r²SCAN predicts that MgSr6Ba12 [R-3, #148] has an E_hull of 51 meV per atom, a crystal binding energy relative to isolated atoms of 1.92 eV atom⁻¹, a DOS at the Fermi level of 1.06 per eV per atom, an unrenormalized Sommerfeld coefficient γ0 of 47.5 mJ/(mol K²) and a density of 3.07 g cm⁻³.
PBEsol+DMFT gives Ni2Se [Cmcm, #63] (-1% strain applied along the [001] axis) an electronic heat capacity coefficient of 11.847 mJ/(mol K²).
r²SCAN predicts that PtCu2Si [Immm, #71] has an E_hull of 80 meV per atom, a crystal binding energy relative to isolated atoms of 4.80 eV atom⁻¹, a DOS at the Fermi level of 0.26 per eV per atom, an unrenormalized Sommerfeld coefficient γ0 of 2.48 mJ/(mol K²), a density of 11.48 g cm⁻³ and a formation energy with SOC of -0.252 eV atom⁻¹.
r2SCAN+U predicts that Bi25TiO39 [P1] has an E_hull of 23 meV per atom, a DOS at the Fermi level of 0.13 per eV per atom, an unrenormalized Sommerfeld coefficient γ0 of 19.5 mJ/(mol K²), a density of 9.06 g cm⁻³ and a formation energy with SOC of -1.281 eV atom⁻¹.
r²SCAN gives half-Heusler RuVSb [F-43m, #216] an isochoric heat capacity CV at T = 50 K of 15.6 J/(mol K), an isochoric heat capacity CV at T = 100 K of 41.4 J/(mol K), an isochoric heat capacity CV at T = 200 K of 63.3 J/(mol K), an isochoric heat capacity CV at T = 298 K of 69.3 J/(mol K), an isochoric heat capacity CV at T = 600 K of 73.5 J/(mol K) and an isochoric heat capacity CV at T = 1000 K of 74.4 J/(mol K).
r²SCAN predicts that TbPdTl [P-62m] (remark: 4f levels left out) has an E_hull of 0.0 meV per atom, a DOS at the Fermi level of 0.77 per eV per atom, an unrenormalized Sommerfeld coefficient γ0 of 5.43 mJ/(mol K²), a density of 11.74 g cm⁻³ and a formation energy with SOC of -0.764 eV atom⁻¹.
PBEsol+DMFT gives NiS2 [Pnnm, #58] an electronic heat capacity coefficient of 10.944 mJ/(mol K²).
r²SCAN predicts that Al2NiFe [Fm-3m, #225] has an E_hull of 37 meV per atom, a crystal binding energy relative to isolated atoms of 4.57 eV atom⁻¹, a DOS at the Fermi level of 0.31 per eV per atom, an unrenormalized Sommerfeld coefficient γ0 of 2.88 mJ/(mol K²) and a density of 5.91 g cm⁻³.
r²SCAN predicts that PdAgAl2 [P4/mmm] has an E_hull of 66 meV per atom, a crystal binding energy relative to isolated atoms of 4.00 eV atom⁻¹, a DOS at the Fermi level of 0.20 per eV per atom, an unrenormalized Sommerfeld coefficient γ0 of 1.88 mJ/(mol K²) and a density of 7.38 g cm⁻³.
r²SCAN gives GaMg2 [P-62m, #189] an E_hull of 0.0 meV per atom, a crystal binding energy relative to isolated atoms of 2.24 eV atom⁻¹, a DOS at the Fermi level of 0.30 per eV per atom, an unrenormalized Sommerfeld coefficient γ0 of 2.13 mJ/(mol K²) and a density of 3.32 g cm⁻³. When GaMg2 (P-62c) is measured, the density is 3.25 g/cm³ (single crystal, X-ray density).
PBEsol+DMFT gives Cu3CaO4 [Cmmm, #65] (uniaxial [010] strain of -1.5%, laterally clamped) an electronic heat capacity coefficient of 25.192 mJ/(mol K²).
r²SCAN gives InRu2Sc2 [Immm, #71] an E_hull of 100 meV per atom, a crystal binding energy relative to isolated atoms of 5.05 eV atom⁻¹, a DOS at the Fermi level of 0.48 per eV per atom, an unrenormalized Sommerfeld coefficient γ0 of 5.65 mJ/(mol K²) and a density of 7.20 g cm⁻³.
r²SCAN gives AlRhCoMg [F-43m, #216] an E_hull of 106 meV per atom, a crystal binding energy relative to isolated atoms of 4.37 eV atom⁻¹, a DOS at the Fermi level of 0.27 per eV per atom, an unrenormalized Sommerfeld coefficient γ0 of 2.52 mJ/(mol K²) and a density of 6.62 g cm⁻³.
r²SCAN predicts that Ir3Rh2Sr [P6/mmm, #191] has an E_hull of 111 meV per atom, a crystal binding energy relative to isolated atoms of 5.77 eV atom⁻¹, a DOS at the Fermi level of 1.25 per eV per atom, an unrenormalized Sommerfeld coefficient γ0 of 17.64 mJ/(mol K²), a density of 13.74 g cm⁻³ and a formation energy with SOC of -0.111 eV atom⁻¹.
r²SCAN gives Al2In3Sr3 [C2/m, #12] an E_hull of 107 meV per atom, a crystal binding energy relative to isolated atoms of 2.85 eV atom⁻¹, a DOS at the Fermi level of 0.45 per eV per atom, an unrenormalized Sommerfeld coefficient γ0 of 8.48 mJ/(mol K²) and a density of 4.50 g cm⁻³.
r2SCAN+rVV10, harmonic gives Ni2TeS3 [R-3m, #166] a ratio of upper to lower edge energy of the lowest-energy phonon gap with the r2SCAN meta-GGA (taken as 1 if gapless) of 1.03, a zero-point vibrational energy (ZPVE) from the r2SCAN meta-GGA of 41.5 meV per atom and a r2SCAN vibrational entropy at 298 K of 169.8 J/(mol K).
PET-MAD, harmonic, at constant volume, on a structure that the potential relaxed and DFT didn't predicts that YGeO3 [C2/m, #12] has a MLIP harmonic CV(298 K) of 97.0 J/(mol K).
r²SCAN gives Ag2Mg3Sr [P6/mmm, #191] an E_hull of 19 meV per atom, a crystal binding energy relative to isolated atoms of 2.30 eV atom⁻¹, a DOS at the Fermi level of 0.48 per eV per atom, an unrenormalized Sommerfeld coefficient γ0 of 6.84 mJ/(mol K²) and a density of 4.30 g cm⁻³.
r2SCAN+rVV10 predicts that a-As11Te28Se61 (at.%) (remark: a learned potential made the glass) has a vibrational entropy S_vib at 300 K of 5.52 k_B per atom and a zero-point energy of 22.0 meV per atom.
r²SCAN predicts that Ca8InGa2 [Immm] has an E_hull of 71 meV per atom, a crystal binding energy relative to isolated atoms of 2.55 eV atom⁻¹, a DOS at the Fermi level of 0.30 per eV per atom, an unrenormalized Sommerfeld coefficient γ0 of 7.8 mJ/(mol K²) and a density of 2.81 g cm⁻³.
PBEsol+DMFT gives NiVAs [Pnma, #62] (uniaxial [100] strain of +3%, laterally clamped) an electronic heat capacity coefficient of 4.296 mJ/(mol K²).
r²SCAN predicts that SnAl5La12 [Immm, #71] has an E_hull of 64 meV per atom, a crystal binding energy relative to isolated atoms of 4.13 eV atom⁻¹, a DOS at the Fermi level of 0.86 per eV per atom, an unrenormalized Sommerfeld coefficient γ0 of 36.5 mJ/(mol K²), a density of 5.39 g cm⁻³ and a formation energy with SOC of -0.335 eV atom⁻¹.
PET-OMat, harmonic, on a structure that the potential relaxed and DFT didn't predicts that Cr2PbBaO5 [P2, #3] has an upper-to-lower edge frequency ratio of the lowest phonon band gap (machine-learning potential, 1 if no gap) of 1, a vibrational zero-point energy calculated with a machine learning force field of 58.5 meV per atom and a S_vib (298 K, MLIP) of 204.3 J/(mol K).
r2SCAN+rVV10 gives Li2UTe3 [C2/m] an E_hull of 36 meV per atom, a crystal binding energy relative to isolated atoms of 3.87 eV atom⁻¹, a DOS at the Fermi level of 0.17 per eV per atom, an unrenormalized Sommerfeld coefficient γ0 of 2.40 mJ/(mol K²) and a density of 6.25 g cm⁻³.
r²SCAN predicts that Bi-alloyed PdAl2 (Bi site fraction 1/14 on the Al sublattice) (remark: it fails the test of stability) has a volumetric change from elements to compound of 7.01 %, an energy of formation ΔEf of -0.576 eV/atom and a decomposition energy (compound minus competing phases) of 0.098 eV/atom.
r²SCAN gives Al9Mn2La [P6/mmm, #191] an E_hull of 79 meV per atom, a crystal binding energy relative to isolated atoms of 3.79 eV atom⁻¹, a DOS at the Fermi level of 0.33 per eV per atom, an unrenormalized Sommerfeld coefficient γ0 of 9.2 mJ/(mol K²) and a density of 3.81 g cm⁻³.
r²SCAN predicts that Na3Eu(CO3)3 [Ama2] has an isochoric heat capacity CV at T = 50 K of 56 J/(mol K), an isochoric heat capacity CV at T = 100 K of 146 J/(mol K), an isochoric heat capacity CV at T = 200 K of 224 J/(mol K), an isochoric heat capacity CV at T = 298 K of 266 J/(mol K), an isochoric heat capacity CV at T = 600 K of 336 J/(mol K) and an isochoric heat capacity CV at T = 1000 K of 371 J/(mol K).
r²SCAN predicts that AlZn2Rh4Hf [P4/mmm, #123] has an E_hull of 0.0 meV per atom, a crystal binding energy relative to isolated atoms of 5.22 eV atom⁻¹, a DOS at the Fermi level of 0.22 per eV per atom, an unrenormalized Sommerfeld coefficient γ0 of 4.16 mJ/(mol K²), a density of 10.97 g cm⁻³ and a formation energy with SOC of -0.891 eV atom⁻¹.
PET-OMAD-S (machine-learned potential) gives Al4Co [I4/mmm, #139] a lowest ω_opt(Γ) (< 0 if imaginary) of 85.31 1/cm, an orientation-averaged linear thermal expansion coefficient αL(300 K) of 15.79 ppm/K, a Grüneisen constant γ at 300 K of 1.790, a heat capacity at constant pressure (300 K) of 114.15 J/(mol K) and an absolute entropy at 298.15 K of 122.75 J/(mol K).
r²SCAN predicts that ZnCu6 [R-3, #148] has an E_hull of 42 meV per atom, a crystal binding energy relative to isolated atoms of 3.55 eV atom⁻¹, a DOS at the Fermi level of 0.29 per eV per atom, an unrenormalized Sommerfeld coefficient γ0 of 4.83 mJ/(mol K²) and a density of 9.02 g cm⁻³.
r²SCAN gives Ir2Sr [Fd-3m, #227] an E_hull of 52 meV per atom, a crystal binding energy relative to isolated atoms of 5.67 eV atom⁻¹, a DOS at the Fermi level of 0.63 per eV per atom, an unrenormalized Sommerfeld coefficient γ0 of 4.44 mJ/(mol K²), a density of 13.73 g cm⁻³ and a formation energy with SOC of -0.332 eV atom⁻¹. Experiment gives it a Sommerfeld coefficient of 15.51 mJ/(mol K²) (by heat capacity, on a polycrystal).
r²SCAN predicts that In2PtRhBa [P4/nmm, #129] has an E_hull of 27 meV per atom, a crystal binding energy relative to isolated atoms of 4.27 eV atom⁻¹, a DOS at the Fermi level of 0.45 per eV per atom, an unrenormalized Sommerfeld coefficient γ0 of 5.30 mJ/(mol K²), a density of 9.21 g cm⁻³ and a formation energy with SOC of -0.660 eV atom⁻¹.